DFT results

Calculations on AgSbOS in P21 with r²SCAN shifted to the HSE06 gap yield a refractive index nc at 589 nm of 2.66, a RI (589 nm, ⊥ bc plane) of 2.79 and a refractive index along the b axis at 589 nm of 2.92.
Calculations on Cs2MnO4 in Cc with r²SCAN+U yield a NN Mn–O separation of 1.64 Å and a NN Cs–O separation of 2.95 Å.
Calculations on W₂Ir₃Zn in P4/mmm, No. 123 with PET-OMat-S (machine-learned potential) yield a frequency of the lowest Γ-point optical mode (negative values denote imaginary frequencies) of 69.87 cm⁻¹.
Calculations on Sc(AsF6)F2 in C2/c with r²SCAN+rVV10 yield a heat of formation of -3.06 eV per atom.
When VN (NaCl type, Fm-3m) is measured, the band gap is 0 eV (a metal, no gap). Calculations on WC-type vanadium(III) nitride with DFT (PBEsol) yield a theoretical band gap of 0.00 eV.
When SnMoO4 (P213) is measured, the highest zone-centre phonon is 911 cm⁻¹ (nanostructure, Raman). With DFT (r2SCAN), we obtain for SnMoO₄ in I4₁md, No. 109 (remark: without LO-TO splitting) a highest-frequency Γ mode without LO–TO splitting of 734 cm⁻¹.
Calculations on SrSiVBiO₈ in P3, No. 143 with DFT (PBEsol) (remark: doubtful: the cell and its end members may not have kept one structure) yield a mixing enthalpy with respect to P3̄ SrSiV₂O₈ and P3̄ SrSiBi₂O₈ of 34.89 meV atom⁻¹.
With r²SCAN+U, we obtain for PbMn₃(PO₄)₃ in Imma, No. 74 an electron density-of-states effective mass of 1.9 m_e, a NC (300 K) of 6.7e+19 cm^-3, a gap to the next-higher conduction band in the same spin channel of 0.71 eV, a valence-band hole effective mass of 8.0 m_e, a hole DOS effective mass of 11 m_e and an effective density of states in the valence band at 300 K of 9.2e+20 cm^-3.
With HSE06 + spin-orbit coupling, we obtain for electron carriers in Al₅O₃N₃ in Pmm2, No. 25 an absolute Seebeck coefficient S(T = 600 K) at doping level N = 1e+18 cm⁻³ of -528 μV K⁻¹, an absolute Seebeck coefficient S(T = 600 K) at doping level N = 1e+19 cm⁻³ of -333 μV K⁻¹, an absolute Seebeck coefficient S(T = 600 K) at doping level N = 1e+20 cm⁻³ of -163 μV K⁻¹ and an absolute Seebeck coefficient S(T = 600 K) at doping level N = 1e+21 cm⁻³ of -66 μV K⁻¹.
Calculations on Rb₂MnSeS₂ in C2/m, No. 12 with r²SCAN+rVV10 yield a NN Mn–S separation of 2.13 Å, a NN Mn–Se separation of 2.27 Å and a NN Rb–S separation of 3.27 Å.
With r²SCAN with HSE06 band edges, we obtain for a Mo_Ta center in monoclinic rubidium tantalate (Wyckoff 4i, x = 0.26, y = 0, z = 0.7, growth conditions giving the defect its lowest formation energy) a formation energy at the VBM for charge state +1 of -2.59 eV and a formation energy at the VBM for charge state -1 of 4.83 eV.
With r²SCAN+rVV10 and r²SCAN, we obtain for CuHgSI in Pna21 (remark: signs depend on the cell's orientation) an e15 of 0.19 C/m2, an e24 of 0.23 C/m2, an e31 of -0.03 C/m2, an e32 of 0.20 C/m2 and an e33 of 0.27 C/m2.
With DFT (r2SCAN), we obtain for a (100)-oriented D03 Fe₃Ge surface (terminated by FeGe over 2 Fe) a work function of 4.03 eV.
Calculations on YSnSe in P4/nmm, No. 129 with hybrid DFT (HSE06) yield a theoretical band gap of 0.00 eV.
With r²SCAN + spin-orbit coupling, we obtain for PrAgPb in P63mc (remark: The undoped crystal's own electrons and holes change the coefficient by 10 μV/K or more up to 10²⁰ per cm³ at 300 K, up to 10²⁰ at 600 K and up to 10²⁰ at 900 K, and the second set's often at heavier doping and lower temperature too. Those values, of which some even have their sign reversed, hang on the overlap, and on giving electrons and holes the same relaxation time. r2SCAN can close a real gap. In the DFT code and without spin-orbit coupling, HSE06 gives these bands no gap) a Seebeck tensor component Saa at 300 K without doping of -18 μV K⁻¹, a Seebeck tensor component Saa at 600 K without doping of -23 μV K⁻¹, a Seebeck tensor component Saa at 900 K without doping of -23 μV K⁻¹, an intrinsic Seebeck coefficient along the c axis at 300 K of -51 μV K⁻¹, an intrinsic Seebeck coefficient along the c axis at 600 K of -78 μV K⁻¹ and an intrinsic Seebeck coefficient along the c axis at 900 K of -77 μV K⁻¹.
When Cu on BN (cubic) is measured, the work of adhesion is 0.127 J/m² (polycrystal, liquid metal, high pressure high temperature contact, from solidified droplets, wetting angle). Calculations on Cu(111) on BN(110) (zinc blende structure) with r²SCAN+rVV10 (remark: this method failed its lab check) yield a separation work of 1.08 J/m^2, a metal–substrate work of adhesion Wa (not exceeding 2σ_metal) of 1.08 J/m^2 and a Young–Dupré contact angle of 115 °.
Calculations on CrPSe₄ in P1̄, No. 2 with r²SCAN+rVV10 yield a band gap pressure coefficient of -93.1 meV/GPa, a theoretical V(dE_g/dV) of 1.38 eV, a theoretical change in the smallest direct energy gap per unit volumetric strain of 3.02 eV, a d(log moment)/d(log volume) of 0.07 and a hydrostatic bulk modulus of 14.9 GPa.
With GW (G0W0@r²SCAN), we obtain for BiMg2O2(PO4) in Cmcm a theoretical smallest direct band-gap energy Eg,dir of 6.12 eV, a QP renormalization factor Z_VBM of 0.77, a Z_CBM of 0.85, a theoretical band-gap energy (incl. SOC) of 5.68 eV and a theoretical lowest direct bandgap including spin-orbit interaction of 5.68 eV.
Calculations on holes in the valence band of Sr₁₀(PO₄)₆S in P3̄, No. 147 with r²SCAN + spin-orbit coupling (remark: The holes are so heavy that they may hop rather than move in bands, which the calculation assumes) yield a peak thermoelectric power factor per relaxation time at 300 K of 2.3 ×10¹⁰ W/(m K² s), a peak thermoelectric power factor per relaxation time at 600 K of 1.5 ×10¹⁰ W/(m K² s) and a peak thermoelectric power factor per relaxation time at 900 K of 1.1 ×10¹⁰ W/(m K² s).
With rVV10, we obtain for bismuth thiobromide (BiSBr) in P2₁/m, No. 11 (biaxially strained by -1.6% in the (100) plane) a frequency of the lowest Γ-point optical mode (negative values denote imaginary frequencies) of 39.08 cm⁻¹.
Calculations on carbon nitride imide (C₂HN₃) with DFT (r2SCAN) yield an electron effective mass along c of 0.46 m_e, a b-axis electron effective mass of 0.64 m_e and a me* along a of 0.79 m_e.
With DFT (r2SCAN), we obtain for a (211)-oriented BeSiAs₂ surface in P4̄2c, No. 112 an E_surf of 1.08 J/m^2.
Calculations on Pu₃SnC in Pm3̄m, No. 221 with DFT (r2SCAN) yield a Sn 5p-band center vs. EF (occupied states) of -2.00 eV, an occupation n_2p per C atom of 2.9 and a C 2p-band center vs. EF (occupied states) of -2.66 eV.
Calculations on Zr₂Pt₂In in P4₂/mnm, No. 136 with DFT (r2SCAN) yield a heat of formation of -1.06 eV per atom.
Calculations on BaSnP₂Se₈ in P3̄, No. 147 (temp. 300 K) with r²SCAN+rVV10 yield a frequency at 50% cumulative lattice thermal conductivity for 100 nm grains of 38 cm⁻¹ and a frequency at 90% cumulative lattice thermal conductivity for 100 nm grains of 169 cm⁻¹.
Calculations on Cu₂MoO₄(SeO₃) in P2₁/c, No. 14 with r²SCAN+rVV10 yield an in-plane conduction-band effective mass of 7.1 m_e, an electron density-of-states effective mass of 11 m_e, a NC (300 K) of 9.8e+20 cm^-3, a gap to the next-higher conduction band in the same spin channel of 0.02 eV, a valence-band hole effective mass of 9.2 m_e and a mh* (∥ layers) of 10 m_e.
With DFT (r2SCAN), we obtain for La₃RuGa in Pnma, No. 62 a La 5d contribution to N(EF) in states per eV per La atom of 0.60, a La 4f contribution to N(EF) in states per eV per La atom of 0.067, a Ru 4d contribution to N(EF) in states per eV per Ru atom of 0.31, a Ga 4s contribution to N(EF) in states per eV per Ga atom of 0.019 and a Ga 4p contribution to N(EF) in states per eV per Ga atom of 0.32.
Calculations on ZrRhPt in P63/mmc with DFT (r2SCAN) yield a density of states at the Fermi energy including spin-orbit interaction of 0.57 per eV per atom and a cohesive energy per atom with spin-orbit coupling (SOC) of 6.27 eV per atom.
With r²SCAN+U, we obtain for MnIn2SnO6 in R3 (at 600 K) an ω at 50% κph accumulation of 59 cm⁻¹ and an ω at 90% κph accumulation of 153 cm⁻¹.
Calculations on Zr₂As in I4/mmm, No. 139 (uniaxial [001] strain of +1%) with hybrid DFT (HSE06) yield a theoretical band gap of 0.00 eV.
Calculations on LuCuO2 in R-3m (at 300 K) with DFT (r2SCAN) yield a lattice thermal conductivity of 20 W m-1 K-1, a κL (isotopically pure) of 20 W m-1 K-1, a polycrystalline lattice thermal conductivity (100 nm grain size) of 9.0 W m-1 K-1, a thermal diffusivity of the lattice of 8.6 mm²/s, a constant-volume heat capacity of 2.33 MJ/(m³ K) and an anharmonic phonon linewidth as a percentage of phonon frequency (weighted by heat capacity) of 1.5.
With r²SCAN+U, we obtain for Ca₃Mn₂O₇ in Cmcm, No. 63 a hull distance of 10 meV atom⁻¹ and a density of 4.28 g cm⁻³.